Computed values

Within r²SCAN+U, CsMn2V2O7Cl (space group Pma2) is found to have a largest sphere-integrated spin magnetisation of 4.14 μB and a ΔE (lowest non-altermagnetic order minus lowest altermagnetic order) of -6.0 meV per magnetic atom.

Mg_Ga in AgCuGa2Te2Se2 (space group C2) (on the 2b lattice site at 0, 0.27, 0.5) was studied in r²SCAN+rVV10 with HSE06 band edges, where its acceptor level (0/1-) above Ev equals 0.04 eV and its acceptor level (0/1-) below Ec equals 1.15 eV.

Within r2SCAN meta-GGA, Ca3(PO4)2 (tricalcium phosphate) (space group P21/c) is found to have an energy above hull (E_hull) of 56 meV per atom, a cohesive energy Ec of 5.83 eV per atom and a calculated density of 2.53 g/cc. When it is measured, the density is 2.86 g/cm³ (α). When Ca3(PO4)2 (phase not stated) is measured, the cohesive energy is 7278 kJ/mol (298.15 K, enthalpy of atomisation at 298 K).

Mg_In in zinc-blende indium antimonide was studied in DD-RSH-CAM, where its acceptor level (0/1-) above Ev equals 0.02 eV and its acceptor level (0/1-) below Ec equals 0.39 eV. Experiment gives InSb (F-43m) a defect level above the valence band of 0.0099 eV (for Mg, acceptor).

Within HISS+SOC, V_Zr^0 (next to 5 Se and 1 Te) in a sheet of ordered ZrSe1.5Te0.5 (24-site supercell) is found to have a calculated largest eigenvalue gap in the neighborhood of the Fermi level of 1.782 eV and a calculated occupied-unoccupied gap of 1.782 eV.

anti-ReO3 copper nitride (300 K) was studied in r2SCAN meta-GGA, where its lattice heat conductivity equals 9.6 W m⁻¹ K⁻¹, its isotope-pure lattice thermal conductivity (LTC) equals 9.8 W m⁻¹ K⁻¹, its lattice thermal conductivity κL for 100 nm grains equals 7.8 W m⁻¹ K⁻¹, its lattice thermal diffusivity αL equals 3.8 mm²/s, its CV per unit volume equals 2.56 MJ/(m³ K) and its heat-capacity-weighted anharmonic phonon linewidth as a percentage of frequency equals 1.4.

Within BEEF-vdW, ordered BaHf0.5Zr0.5P2 (space group P2/m) is found to have an E_f of -1.16 eV per atom.

the Fe-Rh-Ga compound Fe2RhGa (space group F-43m) was studied in r2SCAN meta-GGA, where its saturation magnetization equals 1.28 T and its spin polarization at the Fermi level equals -43 %.

Within r2SCAN meta-GGA, the La-Ag-Sn compound LaAg2Sn (space group Fm-3m) is found to have a rigidity modulus of 19.1 GPa, a Young's modulus of elasticity of 52.7 GPa, a Poisson coefficient of 0.38, a calculated density of 8.41 g/cc, a B of 73.3 GPa and a universal anisotropy factor AU of 0.38.

CoSi (cobalt monosilicide) (space group Pnma) was studied in r2SCAN meta-GGA, where its a equals 5.250 Å, its b-axis length equals 2.892 Å, its unit cell dimension c equals 5.981 Å, its calculated density equals 6.366 g/cc, its ⟨dNN⟩ equals 2.265 Å and its min. Co–1NN distance equals 2.265 Å. Experimentally, CoSi (cubic, P213) has a density of 6.65 g/cm³.

Within r2SCAN meta-GGA, rhodium tin boride (Rh3SnB) (space group P4/mbm) is found to have an absorptance averaged over the solar spectrum in the opaque limit of 45 %, a VLT (10 nm film) of 19 %, a width of the hyperbolic frequency range of 0.00 eV and an average imaginary part of the interband relative permittivity (800–2500 nm) of 30.

Within r²SCAN+U, sodium titanium oxide (NaTi2O4) (space group Pnma) is found to have an interband ε2 at 0.5 eV of 0.14, an interband ε2 at 0.75 eV of 0.64, an interband ε2 at 1 eV of 1.1, an interband ε2 at 1.25 eV of 1.1, an interband ε2 at 1.5 eV of 1.1 and an interband ε2 at 2 eV of 0.64.

barium protactinium iridium oxide (Ba4PaIr3O12) (space group R-3m) was studied in r2SCAN meta-GGA, where its hole effective mass mh* in the (001) plane equals 1.9 m_e and its hole effective mass along the c axis equals 2.4 m_e.

beta-TaNO (space group P21/c) (at 5 GPa) was studied in DFT (PBEsol), where its volume equals 10.4 Å³ per atom. When TaNO (P21/c) at ambient pressure is measured, the volume is 10.66 Å³/atom (diffraction).

cubic ZrN(100)/cubic CaO(100) was studied in r²SCAN+rVV10 (remark: this method failed a lab check: work of separation), where its interface separation energy equals 2.55 J/m^2.

Within r2SCAN meta-GGA, ordered Cd0.8Zn0.2O (space group I4) is found to have a second-order elastic constant C11 of 228 GPa, a second-order elastic constant C12 of 122 GPa, a second-order elastic constant C13 of 113 GPa, a second-order elastic constant C33 of 173 GPa, a second-order elastic constant C44 of 55.9 GPa and a second-order elastic constant C66 of 59.2 GPa.

Within HSE06 with r²SCAN's spin-orbit shift, 1L-MoTeS/1L-W0.25Mo0.75Te2 is found to have a calculated band gap Eg of W0.25Mo0.75Te2 of 1.328 eV and a calculated band gap Eg of MoTeS of 1.490 eV.

titanium manganese nitride (Ti4Mn4N) (space group R-3m) was studied in r2SCAN meta-GGA, where its calculated density equals 5.81 g/cc, its cohesive energy Ec equals 4.59 eV per atom and its density of states at the Fermi level equals 0.71 per eV per atom.

CdHg3STe3 (space group Amm2) was studied in SCAN, where its volume equals 32.2 Å³ per atom.

calcium gold sulfide (CaAu2S2) (space group I41/amd) was studied in r2SCAN meta-GGA, where its B/G equals 3.06, its longitudinal sound velocity equals 3.01 km/s, its transverse wave speed cT equals 1.44 km/s, its average sound velocity equals 1.62 km/s, its Debye temperature (ΘD) equals 171 K and its theoretical minimum κL equals 0.41 W m⁻¹ K⁻¹.

CsSnAs (space group P63mc) was studied in r2SCAN meta-GGA, where its volume equals 36.2 Å³ per atom.

Within DFT (PBEsol), GeSi2 (space group C2/m) is found to have a calculated min. direct gap of 0.957 eV.

Within r²SCAN+rVV10, strontium copper tantalum sulfide (SrCuTaS4) (space group P21/m) is found to have a second-order elastic constant C11 of 104 GPa, a second-order elastic constant C12 of 17.1 GPa, a second-order elastic constant C13 of 30.4 GPa, a second-order elastic constant C22 of 14.8 GPa, a second-order elastic constant C23 of 17.7 GPa and a second-order elastic constant C33 of 68.9 GPa.

lead tin sulfide (PbSn4S5) (space group R-3m) (+1.2% [0001] uniaxial strain) was studied in DFT (PBEsol), where its a equals 4.065 Å, its unit cell dimension c equals 50.61 Å, its calculated density equals 5.794 g/cc, its ⟨dNN⟩ equals 2.881 Å, its min. Sn–1NN distance equals 2.870 Å and its maximum distance from Sn to its first-shell neighbors equals 2.881 Å. In the lab, unstrained PbSn4S5 (montesite) shows a density of 5.66 g/cm³ (natural, massive; species status uncertain).